We ran r²SCAN with HSE06 band edges on In on Cd's site in Cd2Si2AsP3 in C2 (in the growth that favours it most) and found that its E_form (E_F at midgap) is 0.32 eV.
We ran r²SCAN+rVV10 shifted to the HSE06 gap on ZrTeSe₄ in No. 10 and found that its calculated excess of the optical onset over the energy gap is 0.13 eV, its absorption threshold for vertical transitions at α = 10 μm⁻¹ is 1.64 eV, its direct absorption coefficient at 589 nm is 55 per μm and its theoretical maximum power conversion efficiency of a 0.5 μm thick solar cell from direct absorption is 29.3 %.
We ran r²SCAN+rVV10 on FeS in No. 67 (absolute temperature 600 K) and found that its median phonon group velocity (heat-carrying modes, minimum-κ direction) is 1.3 km/s and its median phonon lifetime (heat-carrying modes, minimum-κ direction) is 23 ps.
When TiTa₃W₄ in No. 71 is calculated with r2SCAN, the Ti 3d projected DOS at the Fermi level (states/eV per Ti atom) is 1.33, the Ta 5d projected DOS at the Fermi level (states/eV per Ta atom) is 0.81 and the W 5d projected DOS at the Fermi level (states/eV per W atom) is 0.62.
We ran r²SCAN+U on Ba2FeInO5 in Imma and found that its 5p orbital population per Ba atom (occupied states) is 5.9, its barium 5p band centre (filled states only, valence band top at zero) is -11.07 eV, its 3d orbital population per Fe atom (occupied states) is 5.8, its iron 3d band centre (filled states only, valence band top at zero) is -5.16 eV, its 5s orbital population per In atom (occupied states) is 0.6 and its indium 5s band centre (filled states only, valence band top at zero) is -5.18 eV.
When orthorhombic SiS₂ in No. 72 is calculated with BEEF-vdW, the E_form is -0.7 eV atom⁻¹. In experiments on SiS2 (Ibam), the formation enthalpy is -250 kJ/mol (298 K, thermochemical tables).
When B₄AlPSb₄ in No. 160 is calculated with HSE06, the average volume per atom is 18 Å³/atom.
When the orthorhombic PbBr₂(001)/rhombohedral RbLaO₂(101̄4) heterojunction is calculated with r²SCAN+rVV10 with HSE06 band edges, the valence band offset of the film with respect to the substrate is -0.55 eV.
We ran r2SCAN on Bi₇Ta₃O₁₈ in No. 12 and found that its elastic stiffness constant C11 is 133 GPa, its elastic stiffness constant C12 is 43.3 GPa, its elastic stiffness constant C13 is 43.0 GPa, its elastic stiffness constant C22 is 264 GPa, its elastic stiffness constant C23 is 69.4 GPa and its elastic stiffness constant C33 is 181 GPa.
When Rb₂K₂OCl₂ in No. 139 is calculated with r²SCAN+rVV10, the energy above the convex hull is 23 meV atom⁻¹, the E_coh is 3.08 eV atom⁻¹ and the ρ_calc is 2.65 g/cm3.
We ran r²SCAN+rVV10 on amorphous Zr49Hf27La24 oxide (remark: a learned potential made the glass) and found that its volumetric mass density is 6.792 g/cm3, its elastic modulus is 122 GPa, its average cation coordination number is 6.70, its average nearest-neighbor bond length is 2.230 Å and its energy of formation is -3.73 eV atom⁻¹.
When CaMgAgAu in F-43m is calculated with r2SCAN, the volume-normalized absorption cross section of a small nanosphere in water (400–700 nm) is 37 μm²/μm³ and the volume-normalized absorption cross section of a small nanosphere in water (700–1350 nm) is 1.8 μm²/μm³.
When LiWN₂ in No. 194 is calculated with r2SCAN, the bulk modulus B is 180 GPa.
When Co₃Cu₂Ga₈ in No. 65 is calculated with r2SCAN, the R at λ = 450 nm is 52 %, the R at λ = 550 nm is 48 %, the R at λ = 633 nm is 48 % and the R at λ = 650 nm is 48 %.
When cubic GeTe(100) on cubic LaP(100) is calculated with r²SCAN+rVV10, the separation work is 1.08 J/m², the minimum interfacial distance is 2.50 Å and the interface dipole is 1.24 eV.
We ran PBEsol on Fe₂CoNi₃ in No. 10 and found that its total magnetic moment per atom is 1.5 μ_B/atom.
We ran r²SCAN with HSE06's shift on amorphous Ge49Te32Se19 (remark: a learned potential made the glass) and found that its real part of the refractive index at 1550 nm is 4.211.
We ran r²SCAN+U on Ni₃Mn₂W(PO₄)₆ in No. 1 and found that its mean Bader charge on nickel atoms is 1.51 e, its mean Bader charge on manganese atoms is 1.77 e, its mean Bader charge on tungsten atoms is 3.29 e, its mean Bader charge on phosphorus atoms is 3.88 e and its mean Bader charge on oxygen atoms is -1.45 e.
When Y₂RhTe in No. 160 is calculated with r²SCAN+rVV10, the density of electronic states at ε_F is 0.61 per eV per atom.
When KCu₃S₂ in No. 12 (at the r²SCAN equilibrium geometry) is calculated with DD-RSH-CAM with spin-orbit coupling, the calculated bandgap is 2.0 eV. Measurements on it find a band gap of 1.46 eV (powder, UV-vis absorption).
We ran r²SCAN+rVV10 on La₅PTe₄ in No. 139 and found that its calculated bandgap is 0.0 eV.
We ran r2SCAN on ordered Ge₀.₅Si₀.₅O₂ in No. 152 and found that its hole polaron binding energy (Fröhlich model) is 583 meV and its electron polaron binding energy (Fröhlich model) is 144 meV.
We ran PBEsol+DMFT on the (001) surface plane of HfVGe in No. 129 (7.2 Å slab) and found that its maximum PM-phase persistent d-shell moment is 0.261 μB, its largest equal-time local magnetic moment of any d shell is 1.872 μB and its QP mass enhancement is 1.120.
We ran r2SCAN on Al 2p core electrons in Fe₃Al in No. 225 (reference: aluminium, in space group 225) and found that its Fermi-referenced E_B is 71.79 eV, its chemical shift of the core level is -0.91 eV, its initial-state term of the binding energy shift ΔE_B is -1.24 eV and its final-state contribution to the CLS is 0.33 eV.